Computed values

Task: estimate the r2SCAN result for Cs2KAuF6 in P4/m.
Answer: density 5.01 g/cm³, E_hull (compound itself excluded from the hull) 11 meV atom⁻¹ and cohesive energy (E_coh) 3.42 eV/atom

Task: estimate the TPSS result for YB6 in Pm-3m.
Answer: atomic volume 9.8 Å3/atom

Task: estimate the optB88-vdW, at 0 K, by one route result for PbGe2Se3 in Cmc2_1.
Answer: spontaneous polarization Ps 56.1 μC/cm2

Q: What does PBEsol, from the optical spectrum give for Mg2Ge in P63/mmc (wavelength: 633, thickness: 10)?
A: The plasma frequency ωp of the free electrons is 5.21 eV.

Q: What does PBE give for Na4Br3F in Pm-3m?
A: The average high-frequency dielectric constant is 2.590, the direction-averaged n(0) is 1.609 and the refractive index difference ne − no is 0.000.

Q: What does PBEsol give for NaCaVO4 in Cmcm?
A: The atomic volume is 13.7 Å3/atom.
As measured, NaCaVO4 (Cmcm) has a volume of 13.80 Å³/atom (diffraction).

Task: estimate the r2SCAN+rVV10 result for RbAuH2 in I4/mcm.
Answer: density 6.33 g/cm³ and E_hull (compound itself excluded from the hull) -123 meV atom⁻¹

Task: estimate the r2SCAN+rVV10 result for KI3Cl2 in P2_1/m.
Answer: min ω_opt(Γ) 15 1/cm and highest Γ-point phonon frequency including LO–TO splitting 263 1/cm

Task: estimate the PBEsol result for YBe2B2C in I4/mmm.
Answer: density 3.82 g/cm³ and Fermi-level density of states 0.37 per eV per atom

Task: estimate the HSE06 result for PbLu2O4 in Cmcm.
Answer: calculated Eg^dir 3.59 eV

Q: What does r2SCAN give for Ti2NbCN2 in I4/mmm?
A: The frequency of the lowest Γ-point optical mode (negative values denote imaginary frequencies) is 209.4 1/cm.

Q: What does optB88-vdW give for YPS4 in I-4?
A: The hole conductivity effective mass (directional harmonic mean) is 0.673 mₑ.

Task: estimate the r2SCAN+rVV10 result for Rb3Mo2I9 in R3m.
Answer: density 4.80 g/cm³, E_hull (compound itself excluded from the hull) 12 meV atom⁻¹ and cohesive energy (E_coh) 2.91 eV/atom

Q: What does r2SCAN give for U2Zr3Sn4 in P6_3/mcm?
A: The net spin moment is 0.00 Bohr magnetons per atom.

Task: estimate the DD-RSH-CAM result for Li2BeH4 in P-42c.
Answer: calculated Eg^dir − Eg (DD-RSH-CAM) 0.13 eV

Q: What does PBEsol give for Ti2CN in P4/mmm?
A: The electronic DOS in a window of about ±0.2 eV centered on the Fermi energy is 0.307 states/eV per atom, the mean carrier speed at the Fermi energy is 6.095 10⁵ m/s, the isotropic shear modulus μ (Hill approximation) is 213.5 GPa, the E_VRH is 512.4 GPa, the single-crystal elastic constant C11 is 560.2 GPa and the single-crystal elastic constant C12 is 168.4 GPa.
As measured, Ti2CN (alloy, Fm-3m) has a Young's modulus of 430 GPa (sound velocity).